DFT results

compound & symmetry & case & method & remark & result & measured \\
\hline
beryllium ammonium phosphate (NH4BePO4) & Pna2_1, no. 33 & - & DFT-r2SCAN & - & strongest Raman line 3127 cm-1; strongest Raman line percent of area 11; strongest Raman line efficiency 28 ×10⁻⁹ per cm per sr; total Raman efficiency 260 ×10⁻⁹ per cm per sr; mean electronic permittivity 2.47 & - \\
Th5GeSe4 & Immm, no. 71 & - & r2SCAN+rVV10 & - & field gradient Vzz (Ge) 2.37 ×10²¹ V/m²; field gradient's asymmetry (Ge) 0.33; quadrupole coupling size (Ge) 11.2 MHz; highest NQR line (Ge) 1.86 MHz & - \\
Tl4Te2Se5 & Cm, no. 8 & - & r2SCAN+rVV10 & - & cohesive energy 2.77 eV/atom; density 7.06 g/cm³; formation energy with spin-orbit coupling -0.182 eV/atom & - \\
Sr3B2S6 & C2/c, no. 15 & - & DFT-HSE06 & - & calculated least direct gap 3.28 eV & - \\
SrCa4O5 & R-3m & - & DFT-r2SCAN & - & calculated band gap 3.99 eV & - \\
In2Ga2SbAs3 & P3m1, no. 156 & - & DFT (LDA) & doubtful: it includes the strain energy of another functional's geometry & energy of formation -0.18 eV/atom & - \\
In3Ga5Se5S3 & P3m1, no. 156 & - & rVV10 & - & volume 26.2 Å³/atom & - \\
Sc3YO6 & R-3 & - & HSE06+BSE & - & binding energy of the lowest direct exciton 0.670 eV; energy of the lowest bright exciton 5.257 eV; refractive index at 589 nm with excitons 2.125 & - \\
La2Zn3Sn6 & Cmcm, no. 63 & - & DFT-r2SCAN & - & states at the Fermi level 0.24 per eV per atom & - \\
cubic monocalcium silicate perovskite & Pm-3m, no. 221 & ε_[001] = +2%, uniaxial & DFT-r2SCAN & - & density 4.202 g/cm³; mean distance to the nearest neighbour 1.931 Å; shortest distance from Ca to its first shell of neighbours 2.510 Å; longest distance from Ca to its first shell of neighbours 2.543 Å; mean transverse strain -0.582 % & CaSiO3 (cubic perovskite, Pm-3m): density 4.258 g/cm³ (zero-pressure value from Birch-Murnaghan fit to high-pressure data, diamond-anvil X-ray diffraction) \\
BaTaNbO6 & Cm, no. 8 & ε_[001] = +1.5%, uniaxial & DFT-r2SCAN & - & lattice constant a 9.919 Å; lattice constant b 3.899 Å; lattice constant c 7.979 Å; density 5.907 g/cm³; mean distance to the nearest neighbour 1.962 Å; shortest distance from Ba to its first shell of neighbours 2.649 Å & - \\
TaFe9Al2 & P4/mmm & - & DFT-r2SCAN & - & sizes of spin moments (with spin-orbit coupling, Ta) 0.61 μB; sizes of spin moments (with spin-orbit coupling, Al) 0.16 μB; net spin moment (with spin-orbit coupling) 19.52 μB per formula unit & - \\
rhodium monotelluride (RhTe) & P6_3/mmc, no. 194 & - & DFT-r2SCAN & - & absorption of a small sphere in water (400 to 700 nm) 28 μm²/μm³; absorption of a small sphere in water (700 to 1350 nm) 4.8 μm²/μm³ & - \\
TiNbSb & P4/nmm & - & DFT (LDA) & doubtful: it includes the strain energy of another functional's geometry & energy of formation -0.32 eV/atom & - \\
ordered GaP0.5As0.5 & P3m1, no. 156 & +0.5% (0001) biaxial strain & WC & - & calculated band gap 0.72 eV & unstrained GaP0.5As0.5 (alloy, F-43m): band gap 2.0 eV (300 K) \\
K4(CO3)2·3H2O & C2/c, no. 15 & - & r2SCAN+rVV10 & - & electron density of states mass 0.65 m_e; effective density of conduction states at 300 K 1.3e+19 per cm³; distance to the next conduction band 1.01 eV; hole mass 12 m_e; hole density of states mass 7.8 m_e; effective density of valence states at 300 K 5.5e+20 per cm³ & - \\
NbAuAl & P6_3/mmc, no. 194 & - & HISS & - & volume 16.5 Å³/atom & - \\
In0.375Ga0.625Sb/In0.0625Ga0.9375Sb interface, pseudomorphic on Al0.75Ga0.25Sb(001) & - & - & HSE06 + spin-orbit coupling & - & electron barrier from the first layer into the second 0.0499 eV; hole barrier from the first layer into the second 0.0853 eV; calculated first layer's gap 0.312 eV; calculated second layer's gap 0.447 eV & - \\
BaPdHfSe3 & Cmcm, no. 63 & - & DFT-r2SCAN & - & energy above hull 98 meV/atom; cohesive energy 4.87 eV/atom; density 7.59 g/cm³; formation energy with spin-orbit coupling -1.519 eV/atom & - \\
Ag2CoF5 & Pbam, no. 55 & - & r2SCAN+U+rVV10 & - & mean Bader basin volume (Ag) 15.2 Å³; mean Bader basin volume (Co) 8.7 Å³; mean Bader basin volume (F) 11.5 Å³ & - \\
LaRu2GeP & I4mm, no. 107 & - & DFT-r2SCAN & - & permittivity at 633 nm (ε1) 8.4; permittivity at 633 nm (ε2) 15 & - \\
Eu2GeSe4 & P21/m & - & r2SCAN+rVV10 & - & energy above hull 34 meV/atom; cohesive energy 4.26 eV/atom; density 6.10 g/cm³ & density 5.77 g/cm³ (β, monoclinic, 673 K, calculated from X-ray cell) \\
Y2AgAl8 & P4/mmm, no. 123 & - & DFT-r2SCAN & - & elastic constant (C11) 164 GPa; elastic constant (C12) 13.5 GPa; elastic constant (C13) 54.5 GPa; elastic constant (C33) 147 GPa; elastic constant (C44) 49.7 GPa; elastic constant (C66) 50.3 GPa & - \\
a-Al50N50 & - & F at the N position, site-averaged & DFT-HSE06 & this method failed its lab check in oxides; a learned potential made the glass; the carrier often lies away from the defect & transition level above valence band (+2/+1) 2.48 eV; transition level below conduction band (+2/+1) 1.04 eV; transition level above valence band (+1/0) 2.18 eV; transition level below conduction band (+1/0) 1.33 eV & - \\
Co2NiCu2 & R-3m, no. 166 & - & SevenNet-0 (machine-learned potential) & - & energy of formation 0.06 eV/atom & - \\
CaPtGe & Imm2 & - & DFT-r2SCAN & - & colour CIELAB (L*) 81; colour CIELAB (a*) 0.00; colour CIELAB (b*) 15; colour CIELAB (C*) 15 & - \\
Cs3AcNp2O9 & P-3m1 & - & r2SCAN+U & - & sizes of spin moments (with spin-orbit coupling, Np) 1.02 μB & - \\
SrMg9Ga3 & C2/m & - & DFT-r2SCAN & - & interband ε2 (0.5 eV) 123; interband ε2 (0.75 eV) 89; interband ε2 (1 eV) 58; interband ε2 (1.25 eV) 45; interband ε2 (1.5 eV) 34; interband ε2 (2 eV) 19 & - \\
Y6Rh2AuTe3 & C2/m, no. 12 & - & r2SCAN+rVV10 & - & interband ε2 (3 eV) 12; interband ε2 (5 eV) 11 & - \\
cubic CdSe(110)/AgGaTe2(110) heterointerface & - & - & r2SCAN+rVV10 & not checked against measurements & valence offset (film less substrate) -0.92 eV; conduction offset (film less substrate) -0.62 eV & - \\
Ag19Te2 & P-4m2 & - & r2SCAN+rVV10 & - & net moment 0.00 μB/atom & - \\
α-quartz SiO2 & P3221 & N on O's site next to interstitial H & DFT-HSE06 & N_O–H_i(-2) is lower with its parts further apart; shallow levels aren't counted & lowest stable charge -2 e & - \\